crystal & space group & lab value & method & result \\
\hline
tetragonal MnY₂BaS₅ & I4/mcm, no. 140 & - & r²SCAN & in-plane (ab) hole effective mass 2.8 m0; c-axis hole effective mass 2.0 m0 \\
trigonal K₃Sb₂Cl₉ & P3̄m1, no. 164 & - & r2SCAN+rVV10 & in-plane (ab) hole effective mass 1.7 m0; c-axis hole effective mass 0.42 m0 \\
RbCaSbBr6 & P312 & - & r2SCAN+rVV10 & in-plane (ab) hole effective mass 9.8 m0; c-axis hole effective mass 6.4 m0 \\
triclinic C₁₅H₈OCl₄ & P1, no. 1 & - & r2SCAN+rVV10 & effective mass of holes in a direction inclined at 11° to [11̄0] 4.2 m0; effective mass of holes in a direction inclined at 21° to [110] 6.2 m0 \\
triclinic C₁₅H₁₉NO₃S & P1̄, no. 2 & - & r2SCAN+rVV10 & a-axis hole mass mh,a 3.4 m0; effective mass of holes at 21° to the c-axis 43 m0 \\
rhombohedral Sn₂BaI₆ & R3̄m, no. 166 & - & r2SCAN+rVV10 & in-plane (ab) hole effective mass 1.1 m0 \\
orthorhombic OsNa₃Cl₈ & C222, no. 21 & - & r2SCAN+rVV10 & a-axis hole mass mh,a 0.85 m0 \\
yavapaiite-type SrGeP₂O₈ & C2/m, no. 12 & - & r²SCAN & effective mass of holes at 31° to the c-axis 1.4 m0; hole effective mass along [010] 1.4 m0; hole effective mass mh* at 31° from the (100) normal 22 m0 \\
tetragonal ZnAs₂ & I4₁22, no. 98 & ZnAs2 (P21/c): hole mass = 0.89 m_e (analysis of exciton-polariton optical spectra); ZnAs2 (monoclinic, P21/c): hole mass = 2.45 m_e & r²SCAN & in-plane (ab) hole effective mass 0.41 m0; c-axis hole effective mass 0.18 m0 \\
tetragonal GaLa₂KO₅ & I4/mcm, no. 140 & - & r²SCAN & in-plane (ab) hole effective mass 2.0 m0; c-axis hole effective mass 2.0 m0 \\
monoclinic AlBr₃ & P2₁/c, no. 14 & - & r2SCAN+rVV10 & hole mass 14° off the a-axis 2.4 m0; hole effective mass along [010] 5.4 m0; mh at 14° to the (001) plane normal 6.2 m0 \\
orthorhombic TlLi₂F₅ & Cmcm, no. 63 & - & r²SCAN & c-axis hole effective mass 1.0 m0 \\
ernstburkeite (C₂H₃₀MgO₁₈S₂) & - & - & r2SCAN+rVV10 & in-plane (ab) hole effective mass 35 m0 \\
monoclinic C₁₂H₁₆MgO₈ & P2₁/c, no. 14 & - & r2SCAN+rVV10 & hole effective mass along [010] 29 m0; c-axis hole effective mass 32 m0 \\
triclinic CdS₂H₂ & P1̄, no. 2 & - & r2SCAN+rVV10 & mh at 14° to the (001) plane normal 0.44 m0; hole mass 17° off the a-axis 1.4 m0; effective mass of holes in a direction inclined at 11° to [110] 3.3 m0 \\
C12H13ClN2O4 & P21 & - & r2SCAN+rVV10 & hole mass 3° off the a-axis 1.3 m0; mh at 3° to the (001) plane normal 11 m0 \\